| crystal | space group | system | measured | functional | calculated energy gap [eV] |
|---|---|---|---|---|---|
| CH3O4PZn | No. 148 | - | - | HSE06 | 6.80 |
| LaBO3 | No. 160 | - | - | HSE06 | 5.72 |
| WV | No. 38 | - | - | HSEsol | 0.00 |
| γ-CuI | F-43m | at 1 GPa | CuI (sphalerite, F-43m) at ambient pressure: band gap = 2.95 eV (298 K, direct) | GW (G0W0 from PBE) | 2.21 |
| Y4La | No. 87 | - | - | PBEsol | 0.00 |
| FeCuCa2O3Se | No. 129 | - | - | HSE06 | 2.19 |
| Ag3Ca3SbP2 | No. 189 | - | - | r2SCAN | 0.00 |
| Nb3Cl8 | No. 164 | - | optical gap = 1.12 eV (100 nm, optical absorption peak) | HSE06 | 1.11 |